Calculated properties

Task: estimate the TASK result for trigonal Mg3S2Te [P-3m1].
Answer: calculated band gap E_g 2.0 eV

Q: What does DFT-HSE06 give for orthorhombic Sr3CeS7 [Imm2]?
A: The calculated band gap E_g is 2.0 eV.

Task: estimate the DFT-r2SCAN result for RbH3P2O6 [P-1].
Answer: calculated band gap E_g 6.4 eV

Q: What does DFT-HSE06 give for monoclinic KTi2Cl7 [P21/m]?
A: The calculated band gap E_g is 2.8 eV.

Q: What does DFT-HSE06 give for monoclinic Ba2SrPuO6 [P21/c]?
A: The calculated band gap E_g is 2.8 eV.

Q: What does DFT-r2SCAN give for tetragonal Ag2MgSnS4 [P-42m]?
A: The calculated band gap E_g is 0.9 eV.

Task: estimate the G0W0 with spin-orbit coupling result for tetragonal MgGa2SnAs4 [I-42m].
Answer: calculated band gap E_g 1.2 eV

Q: What does DFT-r2SCAN give for HfSnO4 [Pmn21] (no spin)?
A: The calculated band gap E_g is 3.1 eV.

Q: What does rVV10 give for Ta4ReTe10 [Cm] (-1% biaxial strain in the (001) plane)?
A: The calculated band gap E_g is 0.0 eV.

Task: estimate the OFR2 result for MnPt9Au2 [P4/mmm].
Answer: calculated band gap E_g 0.0 eV

Task: estimate the DFT-r2SCAN result for orthorhombic Sr2Ag2Sn3 [Cmcm].
Answer: calculated band gap E_g 0.0 eV

Q: What does r2SCANh give for triclinic Sr2Pb4O4BrCl3 [P1] (under biaxial strain of -1% in the (001) plane)?
A: The calculated band gap E_g is 3.3 eV.

Task: estimate the HSE06+D3(BJ) result for trigonal ZrSn2S2Se4 [P3m1] (under uniaxial strain of +2.4% in the [0001] direction).
Answer: calculated band gap E_g 1.1 eV

Q: What does DFT-HSE06 give for Ca4P2O [I4/mmm]?
A: The calculated band gap E_g is 2.0 eV.

Q: What does DFT-HSE06 give for Na2YPaS4 [P2/m]?
A: The calculated band gap E_g is 0.0 eV.

Task: estimate the DFT-r2SCAN result for Ca2Mg2As2O [I4/mmm].
Answer: calculated band gap E_g 1.4 eV

Q: What does AM05 give for V2Ga3 [P-1]?
A: The calculated band gap E_g is 0.0 eV.

Task: estimate the MVS result for trigonal Pb7Bi2 [P-31m] (under biaxial strain of -0.8% in the (0001) plane).
Answer: calculated band gap E_g 0.0 eV

Q: What does DFT-HSE06 give for orthorhombic Ag3Mo2O8 [Cmce]?
A: The calculated band gap E_g is 0.0 eV.

Experimentally, Ba2YInSe5 (Cmc21) has a band gap of 2.31 eV (powder, diffuse reflectance).
Task: estimate the DFT-HSE06 result for orthorhombic Ba2YInSe5 [Cmc21].
Answer: calculated band gap E_g 2.0 eV

Q: What does HISS give for orthorhombic carbon ditelluride [Ibam] (under 6 GPa)?
A: The calculated band gap E_g is 0.0 eV.

Q: What does r2SCAN+rVV10 give for rhombohedral ZnIn2SnO6 [R3] (under uniaxial strain of -1.2% in the [0001] direction)?
A: The calculated band gap E_g is 1.9 eV.

Task: estimate the DFT-HSE06 result for tetragonal BaSr2F6 [I4/mmm].
Answer: calculated band gap E_g 8.7 eV

Task: estimate the r2SCAN+rVV10 result for rhombohedral TlHoS2 [R-3m] (remark: 4f levels left out).
Answer: calculated band gap E_g 1.7 eV

Experiment gives SnSe2 (P-3m1) a band gap of 1.02 eV.
Task: estimate the GW (G0W0 from HSE06) result for 1T-SnSe2 [P-3m1].
Answer: calculated band gap E_g 1.5 eV

Q: What does DFT-HSE06 give for BeAg2SnO4 [I-4] (on the lattice of BeAg2GeO4)?
A: The calculated band gap E_g is 1.4 eV.

In the lab, Nb2SiTe4 (P21/c) shows a band gap of 0.3 eV (monoclinic layered, single crystal, 77 K, ARPES).
Task: estimate the DFT-HSE06 result for Nb2SiTe4 [P21/c].
Answer: calculated band gap E_g 0.4 eV

Task: estimate the rev-vdW-DF2 result for orthorhombic GaB3N4 [Imm2].
Answer: calculated band gap E_g 1.5 eV

Task: estimate the DFT-HSE06 result for rhombohedral AlBN2 [R3m] (under 3 GPa).
Answer: calculated band gap E_g 4.6 eV

Q: What does DFT-HSE06 give for Rb3Y2NpSe6 [C2/m]?
A: The calculated band gap E_g is 2.1 eV.

Q: What does DFT-HSE06 give for SrLaAlGeO6 [F-43m]?
A: The calculated band gap E_g is 5.3 eV.

Q: What does DFT-PBEsol give for cubic TiGa3N4 [Pm-3m]?
A: The calculated band gap E_g is 0.0 eV.